Computed values

RbCuMnTeS (space group C2221, #20) by PET-OMat-S (machine-learned potential) (remark: not the ground state) -> average volume per atom 26.6 Å^3/atom
C24H32Cl4N8O2Pt (space group P-1) by r²SCAN+rVV10 -> average volume per atom 10.5 Å^3/atom
Mg2Mn(PO4)2 (space group P21/c, #14) by r²SCAN+U -> average volume per atom 12.7 Å^3/atom; vs measured: volume = 12.46 Å³/atom (diffraction)
InAl5AsSb5 (space group P3m1, #156), at 3 gigapascals by B1WC -> average volume per atom 27.3 Å^3/atom
Ba2Ca2Bi2S (space group Fmmm, #69) by r2SCAN -> average volume per atom 36.6 Å^3/atom
Cu2AuSi (space group Pmm2, #25) by r2SCAN -> average volume per atom 13.6 Å^3/atom
Hf2Ta2Rh (space group I4/mmm, #139) by r2SCAN -> average volume per atom 18.3 Å^3/atom
AgCd2AlO4 (space group I-42m, #121) by HSE06 -> average volume per atom 14.4 Å^3/atom
high-temperature tetragonal NbPO5 by r²SCAN+rVV10 -> average volume per atom 12.0 Å^3/atom; vs measured: NbPO5 (P4/n): volume = 11.97 Å³/atom (298 K, diffraction)
Ba4PdIn (space group P21/m) by r2SCAN -> average volume per atom 41.4 Å^3/atom
ordered Hg0.5Zn0.5O (space group I41/amd, #141) by PBEsol -> average volume per atom 12.2 Å^3/atom
NiTa2Se6 (space group C2/m, #12), at 0.5 gigapascals by r²SCAN+rVV10 -> average volume per atom 21.5 Å^3/atom
In4Sb2S9 (space group P-3c1, #165) by r2SCAN -> average volume per atom 23.5 Å^3/atom
Ca3ZnO4 (space group Pm) by PBEsol -> average volume per atom 14.9 Å^3/atom
TiGa3Si2 (space group Cmmm) by r2SCAN -> average volume per atom 16.9 Å^3/atom
CrNi5 (space group P4/mmm, #123) by PBEsol -> average volume per atom 10.5 Å^3/atom